According to HSE06 hybrid DFT, LiAlS2 (lithium aluminum disulfide) (space group No. 122) has a V/N of 20 Å³ per atom. According to r2SCAN meta-GGA, SrBa2TeO6 (space group No. 148) has an O quadrupolar coupling magnitude of 5.85 MHz and a maximum oxygen nuclear quadrupole resonance (NQR) frequency of 1.75 MHz. According to r2SCAN+U, CsCo(SeO4)2 (space group P-1) has a mean atoms-in-molecules (AIM) basin volume for Cs of 36.8 Å³, a mean atoms-in-molecules (AIM) basin volume for Co of 7.5 Å³, a mean atoms-in-molecules (AIM) basin volume for Se of 8.4 Å³ and a mean atoms-in-molecules (AIM) basin volume for O of 16.0 Å³. According to r2SCAN+rVV10, Ba12Pd5Cu (space group C2/m) has a modulus of elasticity in shear of 6 GPa and an E-modulus of 15 GPa. At the r2SCAN meta-GGA level, SiPN3 (space group No. 9) shows an average on-site force constant of Si of 613 N/m, an average on-site force constant of P of 778 N/m and an average on-site force constant of N of 487 N/m. At the HSE06 hybrid DFT level, LaAgC2O6 (space group No. 15) shows an electronic dielectric constant of 2.93, an index of refraction of 1.71, a birefringence δ of 0.144, an electronic zero-frequency reflectivity R(0) of 0.069 and an optical polarizability of 12.8 Å³ per formula unit. According to PET-OMat-S (machine-learned potential), Mg2HgZn2Se5 (space group R3m) (remark: without LO-TO splitting) has a maximum zone-center phonon frequency (no LO-TO splitting) of 305 1/cm. According to r2SCAN meta-GGA, AlAg2BO4 (space group No. 82) has a frequency of the highest phonon mode of 997 1/cm, a maximum longitudinal phonon frequency at the Gamma point of 997 1/cm, an average phonon wavenumber of 425 1/cm, a Debye temperature ΘD based on the mean phonon frequency ⟨ω⟩ of 815 K, a width of the largest phonon bandgap of 124 1/cm and an energy of zero-point lattice vibrations of 79.0 meV per atom. At the r2SCAN+rVV10 level, InCrSe3 (space group P21/m) shows a magnetization M of 0.0 Bohr magnetons per atom. According to r2SCAN meta-GGA, YNi4As2 (space group R-3m) has an absorptive part of the interband relative permittivity at 3 eV of 10 and an absorptive part of the interband relative permittivity at 5 eV of 8.9. According to HSE06 hybrid DFT, Tm substituting for W (TmW) in 2H-tungsten disulphide (space group No. 194) (remark: further charges may be stable; 4f levels left out) has a trap level Et − Ev (0/-) of 0.10 eV. At the r2SCAN meta-GGA level, ScCo2Sr2N3 (space group No. 36) shows a magnetization M of 0.0 Bohr magnetons per atom. According to r2SCAN meta-GGA, BiPd6Ca12 (space group No. 204) has an EFG Vzz (Ca) of 1.15 ×10²¹ V/m², an electric field gradient asymmetry η at the calcium nucleus of 0.83, a Ca quadrupolar coupling magnitude of 1.13 MHz, a maximum calcium nuclear quadrupole resonance (NQR) frequency of 0.224 MHz, an EFG Vzz (Pd) of 6.24 ×10²¹ V/m² and an electric field gradient asymmetry η at the palladium nucleus of 0.40. According to GGA-PBEsol, HfZrO4 (hafnium zirconate) (space group No. 129) (remark: doubtful) has a directionally averaged hole effective mass (harmonic mean) of 0.707 mₑ. According to r2SCAN meta-GGA, Cu substituting for Ni (site 1 of 2) in Mn3Fe3Co2Ni2 (space group P4mm) (25% Cu) has a density of states within about 0.4 eV of the Fermi energy of 0.852 states/eV per atom, a near-EF spin polarization of -16.88 %, a net spin magnetic moment per cell of 43.69 μB and a highest spin moment of any atom of 3.301 μB. According to r2SCAN meta-GGA, Hg2STe (space group P-4m2) (+3% biaxial strain in the (001) plane) has a lowest zone-center optical phonon frequency (negative if imaginary) of 16.79 1/cm. According to r2SCAN meta-GGA, AlPtRuFe (space group No. 216) has a magnetization M of 1.1 Bohr magnetons per atom. At the r2SCAN+D3(BJ) level, Ta2WS4Se2 (space group No. 187) (-4.5% biaxial strain in (0001), no Poisson relaxation) shows a mean nearest-neighbour distance of 2.455 Å, a shortest Ta–neighbor distance in the first coordination shell of 2.428 Å and a longest Ta bond length in the first coordination shell of 2.432 Å. According to r2SCAN + spin-orbit coupling, electron transport in HoRbS2 (space group No. 166) has a 300 K Seebeck coefficient when doped to 1e+18 carriers per cubic centimeter of -530 μV/K, a 300 K Seebeck coefficient when doped to 1e+19 carriers per cubic centimeter of -333 μV/K, a 300 K Seebeck coefficient when doped to 1e+20 carriers per cubic centimeter of -151 μV/K and a 300 K Seebeck coefficient when doped to 1e+21 carriers per cubic centimeter of -41 μV/K. According to r2SCAN meta-GGA, AlInN2 (space group No. 122) (at a temperature of 600 K) has a lattice contribution to the thermal conductivity of 22 W m-1 K-1, a κL (isotopically pure) of 22 W m-1 K-1, a κ_lat (grain size 100 nm) of 9.4 W m-1 K-1, a lattice contribution to the thermal diffusivity of 7.5 mm²/s, a constant-volume volumetric heat capacity ρc_v of 2.93 MJ/(m³ K) and a heat-capacity-weighted phonon–phonon linewidth in per cent of frequency of 0.89. At the r2SCAN meta-GGA level, Nb2ZrGe2 (space group No. 127) shows a lightness (L*) of 77, a CIELAB a* (+ red, − green) of 2, a b* coordinate in CIELAB colour space of 3 and a colour coordinate C* (CIELAB) of 3. At the r2SCAN meta-GGA level, PtIr5Hf2 (space group No. 55) shows an electronic density of states at the Fermi level N(EF) of 0.48 per eV per atom. According to r2SCAN+U, In3CoNa3O8 (space group No. 166) has a 3d orbital population per Co atom (occupied states) of 6.9, a DOS-weighted average of E − E_VBM over occupied Co 3d states of -3.22 eV, a 5s orbital population per In atom (occupied states) of 0.6, a DOS-weighted average of E − E_VBM over occupied In 5s states of -4.46 eV, a 5p orbital population per In atom (occupied states) of 0.7 and a DOS-weighted average of E − E_VBM over occupied In 5p states of -2.93 eV. At the r2SCAN+rVV10 level, a bilayer with TeO2 on top of TiNBr shows an interfacial binding energy (Eb) of 12.4 meV Å⁻², a vertical distance between the layers of 3.10 Å and an interfacial dipole shift of 0.00114 eV. According to r2SCAN meta-GGA, MgY3La2 (space group No. 2) has a stiffness matrix element C24 of 1.3 GPa, a stiffness matrix element C25 of -3.3 GPa, a stiffness matrix element C26 of -1.7 GPa, a stiffness matrix element C34 of -2.3 GPa, a stiffness matrix element C35 of -0.6 GPa and a stiffness matrix element C36 of 4.6 GPa. At the HSE06 hybrid DFT level, Ni3Na4Sb2O10 (space group No. 12) shows a computed band-gap energy of 3.8 eV. At the DFT-LDA level, H2MgHgO2F2 (space group Pm) shows a S-wave velocity of the polycrystalline material of 1.988 km s⁻¹ and a Debye temperature ΘD from the average sound velocity of 310.6 K. According to r2SCAN+U, BaNiP2O8 (space group No. 147) has a computed band-gap energy of 1.7 eV. At the r2SCAN+rVV10 with HSE06 band edges level, As on Sn's site in Ca5Sn2As6 (space group Pbam) (in the growth that favours it most) shows a defect formation energy with EF halfway between the VBM and CBM of 0.87 eV. When CuSeO3 (Pnma) at ambient pressure is measured, the saturation moment per atom is 0.14 μB (powder, magnetometry). At the PBEsol+SOC level, CuSeO3 (space group P-1) (at 4 GPa) (remark: not the ground state) shows a magnetization M of 0.2 Bohr magnetons per atom. According to r2SCAN and r2SCAN+rVV10, LaCaAsTe (space group No. 160) (remark: signs depend on the cell's orientation) has an electronic contribution to the Pockels coefficient r13 of 0.32 pm/V, an electronic contribution to the Pockels coefficient r51 of 0.35 pm/V, an electronic contribution to the Pockels coefficient r33 of 0.86 pm/V and an electronic contribution to the Pockels coefficient r22 of -0.12 pm/V. At the GGA-PBEsol level, Mg4NaPAs2 (space group No. 123) (remark: doubtful: two programs disagree under PBEsol) shows a lowest zone-center optical phonon frequency (negative if imaginary) of -26.32 1/cm.